Computed values

| formula | symmetry | system | functional | remark | result | expt. |
|---|---|---|---|---|---|---|
| tetragonal Au1 Pd1 Ti4 | P4/mmm | - | DFT (r2SCAN) | - | ρλ along the worst axis 20.6 ×10⁻¹⁶ Ω m² | - |
| trigonal As2 Co2 Ti1 | P-3m1 | - | DFT (r2SCAN) | - | density ρ 7.227 g/cm³; mean distance to the closest neighbouring atom 2.337 Å; cell parameter a 3.778 Å; c 5.865 Å; As–neighbour distance averaged over the 4 closest atoms 2.271 Å | - |
| trigonal rubidium aluminum sulfate | P-3 | - | hybrid DFT (HSE06) | - | theoretical Eg^dir 8.10 eV | - |
| Bi4As2Se3 | P-3m1 | As 3d core level, reference: arsenic, in space group 166 | DFT (r2SCAN) | - | binding energy relative to the valence band maximum 39.95 eV; core-level shift -1.75 eV; initial-state component of the XPS chemical shift -1.57 eV; final-state part of the XPS binding energy shift -0.19 eV | - |
| K2P3 | Fmmm | - | r²SCAN+rVV10 | - | first moment of the normalized potassium partial phonon density of states 113 cm^-1; first moment of the normalized phosphorus partial phonon density of states 248 cm^-1 | - |
| α-aluminum oxide | - | Ge_Al–Ge_Al complex | DFT (r2SCAN) | some electrons of Ge_Al–Ge_Al(-4) may be the host's own | charge-state transition level (4-/2-) referenced to the VBM 7.15 eV | - |
| orthorhombic Pd1 Rh5 Zn6 | Cmmm | - | DFT (r2SCAN) | - | formation energy -0.48 eV per atom | - |
| tetragonal As1 Ca2 Na1 O1 | P4/mmm | - | DFT (PBEsol) | - | me* 0.21 m_0 | - |
| Ag3VSeS3 | R3m | - | r²SCAN+rVV10 | - | band gap pressure coefficient 39.1 meV/GPa; theoretical band-gap deformation potential dE_g/d ln V -1.01 eV; theoretical slope of the minimum direct gap vs. ln(V/V0) -1.41 eV; bulk modulus −V(∂P/∂V) 25.7 GPa | - |
| FeSn2 | I4/mcm | - | DFT (r2SCAN) | - | percent change in lattice parameter a per 1% change in volume 0.36; percent change in lattice parameter c per 1% change in volume 0.29 | - |
| YCrIrO6 | P-31c | at 600 K | r²SCAN+U | - | heat-carrier mean free path (median) 16 nm; median group velocity of heat-carrying phonons 2.7 km s⁻¹; median lifetime of heat-carrying phonons 5.6 ps | - |
| orthorhombic Cu1 Ge1 Zr1 | Pnma | - | DFT (r2SCAN) | - | n(Zr 4d) per atom summed over filled states 3.2; mean energy of the filled zirconium 4d states measured from the Fermi level -2.30 eV; n(Cu 3d) per atom summed over filled states 9.7; mean energy of the filled copper 3d states measured from the Fermi level -3.77 eV; n(Ge 4s) per atom summed over filled states 1.4; mean energy of the filled germanium 4s states measured from the Fermi level -9.53 eV | - |
| Hf2Mo3Si4 | P21/c | - | DFT (r2SCAN) | - | lightness in the CIE L*a*b* color space 76; redness (a*) 2; yellowness (b*) 3; CIELAB chroma 4 | - |
| polar orthorhombic zirconium dioxide | - | O_i center | DD-RSH-CAM | - | charge-state transition level (2-/0) referenced to the VBM 2.97 eV; charge-state transition level (2-/0) under the CBM 3.48 eV | - |
| orthorhombic Al1 Ti2 V3 | Amm2 | - | PET-MAD-S 1.6 (machine-learned potential) | - | Debye temperature ΘD from the average sound velocity 379.8 K | - |
| lacroixite (NaAl(PO4)F) | - | - | DFT (r2SCAN) | - | phonon cutoff frequency 1173 cm^-1; maximum longitudinal phonon frequency at the Gamma point 1173 cm^-1; DOS-weighted average phonon frequency ωav 482 cm^-1; Debye temp. (from avg. phonon frequency) 924 K; largest gap in the phonon spectrum 292 cm^-1; zero-point energy 89.6 meV per atom | - |
| monoclinic C12H12N2S2 | P21 | - | r²SCAN+rVV10 | - | elastic shear modulus 4.6 GPa; modulus of elasticity in tension 12.3 GPa; Poisson's ratio 0.33; density ρ 1.44 g/cm³; bulk modulus −V(∂P/∂V) 10.9 GPa; universal anisotropic index 1.6 | - |
| MoNi3 on AlN(10-10) | - | - | r²SCAN with HSE06 band edges | this method failed its lab check | Ec − EF at the interface 2.87 eV; EF − Ev at the interface 2.74 eV | - |
| tetragonal Ag2 Gd1 | I4/mmm | - | DFT (PBEsol) | - | net magnetic moment μ 2.38 Bohr magnetons per atom | - |
| orthorhombic B2 C2 Mg1 | Pnnm | - | DFT (r2SCAN) | - | rms displacement u_rms of C along [100] at T = 298 K 0.052 Å; square root of the b-axis mean-square displacement of C at 298 K 0.080 Å; C c-axis RMS displacement at 298 K 0.050 Å | - |
| Mo2SSeTe2 | R3m | - | r²SCAN+rVV10 | without LO-TO splitting | top zone-centre optical mode 412 cm^-1 | - |
| hexagonal Ag1 Pb1 Sm1 | P63mc | - | DFT (PBEsol) | - | formation energy -0.42 eV per atom | - |
| amorphous Te-Se-Ge (40 at.% Se and 15 at.% Ge, balance Te) | - | - | r²SCAN+rVV10 | a learned potential made the glass | harmonic phonon specific heat at 500 K 0.246 kJ/(kg K); harmonic phonon specific heat at 600 K 0.247 kJ/(kg K) | - |
| orthorhombic B5 Bi3 O12 | Pnma | - | r²SCAN+rVV10 | - | hole DOS effective mass 3.8 m_0; Nv at room temperature 1.9e+20 cm^-3; energy separation between the two highest valence bands 0.00 eV | - |
| B2 VRu | Pm-3m | at 12 GPa | DFT (PBEsol) | - | average volume per atom 12.6 Å³/atom | VRu (Pm-3m) at ambient pressure: volume 13.37 Å³/atom (diffraction) |
| orthorhombic Ge1 La1 Pd2 | Pnma | - | DFT (r2SCAN) | - | density ρ 8.86 g/cm³; formation energy ΔEcp relative to the most competing phases 3 meV per atom; energy of cohesion 4.92 eV per atom; electronic density of states at the Fermi level N(EF) 0.40 per eV per atom | - |
| tetragonal In2 Mg1 Sc1 | P4/mmm | - | DFT (r2SCAN) | - | absorption cross section per unit volume of a small sphere in water from 400 to 700 nm 15 μm²/μm³; absorption cross section per unit volume of a small sphere in water from 700 to 1350 nm 4.4 μm²/μm³ | - |
| tetragonal Br1 I3 In2 La2 O4 | I4mm | - | optB88-vdW | - | formation energy -2.19 eV per atom | - |
| Fe2WMoS8 | Imm2 | - | PBEsol+DMFT | - | maximum dynamically screened moment of a d shell in the paramagnetic state 0.858 μ_B; maximum equal-time d-shell moment 1.855 μ_B; quasiparticle mass enhancement 1/Z 2.099 | - |
| monoclinic Ca6 N1 Pd2 | P21/c | - | DFT (r2SCAN) | - | average volume per atom 26.4 Å³/atom | - |
| hexagonal Na1 S2 Tl1 | P-6m2 | - | SCAN | doubtful: it includes the strain energy of another functional's geometry | formation energy -0.55 eV per atom | - |
| orthorhombic Cd5 Mg1 Se6 | C222 | - | DFT (r2SCAN) | - | static dielectric constant κ 9.3 | - |